First-principles data

Calculations on Sn on Te's site in SnTe (Pnma) with r2SCAN+rVV10 with HSE06 band edges yield a (-/0) acceptor level above the valence band of 0.25 eV, a (-/0) acceptor level below the conduction band of 0.22 eV, a (2-/-) double acceptor level above the valence band of 0.35 eV and a (2-/-) double acceptor level below the conduction band of 0.12 eV. With r2SCAN shifted to the HSE06 gap, we obtain for GaVMo₃S₈ (R3m, no. 160) a calculated onset–gap separation (E_onset − E_gap) of 0.00 eV, a photon energy hν at the 10 per micron onset of direct absorption of 0.70 eV, an absorption coefficient at 589 nm from direct transitions of 23 per μm and a η_max of an ideal 0.5 μm thick solar cell (direct transitions only) of 14.0 %. With r2SCAN, we obtain for Ti₂Ni₂GaSb (I4̄2d, no. 122) (at 600 K) a cutoff frequency for 50% of the phonon heat transport in 100 nm grains of 86 cm⁻¹ and a cutoff frequency for 90% of the phonon heat transport in 100 nm grains of 158 cm⁻¹. With r2SCAN, we obtain for SrAu₂S₄ (I4₁/a, no. 88) a nearest-neighbour Au–S distance of 2.36 Å and a nearest-neighbour Sr–S distance of 3.08 Å. Calculations on HfGa₃/3C-SiC (110) with r2SCAN with HSE06 band edges (remark: this method failed its lab check) yield a Schottky barrier to the conduction band of 0.69 eV and a Schottky barrier to the valence band of 1.54 eV. Calculations on the (001) surface plane of orthorhombic LaYO₃ (terminated by 2 O, with O beneath, from the bulk band edges) with HSE06 yield a surface IP of 6.20 eV. Experimentally, Rh (Fm-3m) has a longitudinal speed of sound of 6 km/s (polycrystal), a transverse speed of sound of 3465 m/s (polycrystal, 293 K) and a Debye temperature of 478 K (from the low-temperature heat capacity, on a sample of 99.98% purity). Calculations on Rh with vdW-DF2 yield a longitudinal sound speed of 5.51 km/s, a transverse sound velocity of 3.13 km/s and a Debye characteristic temperature of 415 K. Calculations on Bi₈SnGe₅O₂₄ (I4̄, no. 82) with r2SCANh yield a magnetic moment per atom of 0.00 Bohr magnetons per atom.